## SrPd3As (P4/nmm)
DFT-r2SCAN results
states at the Fermi level: 0.49 per eV per atom

## MgCoGa2 (P21/c)
DFT-r2SCAN results
formation energy: -0.22 eV per atom

## LiNiAl2 (Fm-3m), pH: 7
a Pourbaix diagram (r²SCAN, with tabulated energies of ions and oxides) results
driving force to decompose in water at pH 7 and 1.23 V: 5.31 eV per atom
share of its atoms other than O and H that dissolve or leave as gas at pH 7 and 1.23 V: 50 %

## Cs5Ta2Nb3O10F10 (I4/m)
DFT-r2SCAN results
volume: 17.6 Å³ per atom

## PbBi2Ta2O9 (Cmcm)
DFT-r2SCAN results
gap slope with pressure: -12.6 meV/GPa
computed gap slope with log volume: 1.27 eV
computed least direct gap slope with log volume: -1.19 eV
hydrostatic bulk modulus: 101 GPa

## Fe5Al3 (Cmmm)
DFT-r2SCAN results
volume: 12.5 Å³ per atom

## Co7Ge3 (C2/m)
r²SCAN with spin–orbit coupling results
spin magnetisation: 1.01 T

## V2Mo3Al (C2/m)
DFT-r2SCAN results
resistivity times mean free path along worst axis: 19.8 ×10⁻¹⁶ Ω m²

## LiCu2S2 (I-42d)
DFT-r2SCAN results
volume: 15.4 Å³ per atom

## Ca8P2N3 (C2/m)
DFT-r2SCAN results
electrons outside the atoms per formula unit: 0.35

## Zn(0001) on PbF2(111) (fluorite structure)
r²SCAN+rVV10 with HSE06 band edges results
electron barrier: 2.11 eV

## Cu2Mg5Cd3Cl18 (P321), temperature: 300
PET-OMAD, anharmonic (SCPH), at 300 K, on a structure that the potential relaxed and DFT didn't results
volume at 300 K by SCPH in a learned potential: 22.61 Å³ per atom